Simulation summary

According to r2SCAN, Ta2AlC MAX phase (space group P63/mmc) has a crystal density of 11.65 g/cm3 and a density of states at the Fermi energy of 0.309 per eV per atom. In experiments on Ta2AlC (P63/mmc), the density is 11.82 g/cm³.
According to r2SCAN, tetragonal V₂FeB₂ (space group P4/mbm) has a largest local moment of 2.12 Bohr magnetons, a net magnetization of 0.00 T, an absolute value of the spin polarization at EF of 0.0 % and an energy advantage of parallel spin alignment over the best alternative arrangement of -43.9 meV per magnetic atom.
At the r2SCAN level, orthorhombic Li₃NbO₄ (space group Pmn2₁) shows a mean atomic volume of 11.2 A^3/atom. In experiments on Li3NbO4 (C2/m), the volume is 9.48 Å³/atom (300 K, diffraction).
According to r2SCAN, hexagonal ScFeGe (space group P-62m) has a crystal density of 5.87 g/cm3, an energy relative to competing phases of 23 meV atom⁻¹, an E_coh per atom of 4.76 eV atom⁻¹ and a density of states at the Fermi energy of 0.24 per eV per atom.
At the r2SCAN level, WS₂ containing 10^20.7 Nb atoms/cm³, grown at 1100 °C and anion richness 0.8 (0 = anion-poor, 1 = anion-rich) shows a log₁₀ of the hole density in cm⁻³ of 20.70, an acceptor transition level relative to the VBM of 0.110 eV and a supersaturation expressed as a chemical potential difference of -0.133 eV.
According to PBEsol, Pd2CuH2 (space group I4/mmm) has a logarithmically averaged phonon energy ħω_log of 40.7 meV, a λL (clean limit) of 41 nm, a ξ0 (clean limit) of 1296 nm, a superconducting gap anisotropy on the Fermi surface of 120 % and a product λ⟨ω²⟩ of EPC constant and mean square phonon frequency of 1369 meV².
At the HSE06 level, tetragonal HfOSe (space group P4/nmm) shows a calculated band gap Eg of 1.59 eV.
At the PBE level, the orthorhombic ordered Hf₀.₅Zr₀.₅Si(010) surface (space group Pmc2₁) (15.9 Å thick) shows a DOS within ~0.2 eV of EF of 0.573 states/eV per atom.
According to r2SCAN, orthorhombic Cs₂FeAs₂ (space group Ibam) has a largest local moment of 2.80 Bohr magnetons, a net magnetization of 0.00 T, an absolute value of the spin polarization at EF of 0.0 % and an energy advantage of parallel spin alignment over the best alternative arrangement of -203 meV per magnetic atom.
At the HSE06 level, monoclinic Pb₃WO₆ (space group P2₁/c) shows a calculated minimum vertical gap between the valence and conduction bands of 2.69 eV.
According to PBE, the antiperovskite Ca₃SnO(100) surface has a γ_surf of 0.93 J/m^2.
According to r2SCAN, Ni3S2 (space group R32) has a crystal density of 6.08 g/cm3, an energy relative to competing phases of -43 meV atom⁻¹, an E_coh per atom of 4.41 eV atom⁻¹ and a density of states at the Fermi energy of 0.40 per eV per atom. In experiments on it, the density is 5.82 g/cm³ (heazlewoodite, measured specific gravity, natural mineral) and the cohesive energy is 4.3 eV per atom.
According to LAK, the rhombohedral ordered In₀.₅Ga₀.₅N(11-20) surface (space group R-3m) (9.4 Å thick) has a calculated band gap Eg of 0.00 eV. In the lab, In0.5Ga0.5N (alloy, wurtzite, P63mc) shows a band gap of 1.75 eV (film, 295 K, optical absorption).
At the r2SCAN+rVV10 level, hexagonal Ba₃ReN₃ (space group P6₃/m) shows a largest principal value of ωp of 1.59 eV and a plasma frequency ratio (largest/intermediate) of 1.3.
At the PBE+D3(BJ) level, a neutral Y vacancy in YGaSe3 (space group P3m1) (35-atom cell) (remark: doubtful: the moment doesn't fit the electron count, so bands are partly filled on this k-mesh) shows a total magnetic moment per cell of 2 Bohr magnetons and a maximum local spin moment of 0.221 Bohr magnetons.
At the HSEsol level, orthorhombic Cs₂PtSb₂ (space group Cmcm) shows a formation energy of -0.59 eV atom⁻¹.